Compound & Space group & Case & Functional & Result & measured \\
\hline
pyrochlore Mn2In2O7 & - & gap: G0W0, wavelength: 589, thickness: 30 & an independent-particle absorption spectrum (r2SCAN+rVV10, shifted to G0W0's gap) & calculated absorption onset offset E_onset − E_g 1.22 eV; refractive index n (λ = 589 nm) 2.66; Δn(589 nm) 0.000 & - \\
cubic Sc2O3 & Ia-3 & - & an independent-particle absorption spectrum (r2SCAN, shifted to HSE06's gap) & calculated absorption onset offset E_onset − E_g 0.55 eV; Δn(589 nm) 0.000; refractive index n (λ = 589 nm) 2.01 & refractive index 1.9943 (single crystal, at 589.3 nm, small-prism refractometry) \\